Simulation summary

r2SCAN run on DyRhIn5 in No. 123 finished: average volume per atom = 22.7 Å3/atom
PBE0 run on α-CdSO4 finished: average volume per atom = 12.6 Å3/atom; vs experimental value: volume = 12.12 Å³/atom (diffraction)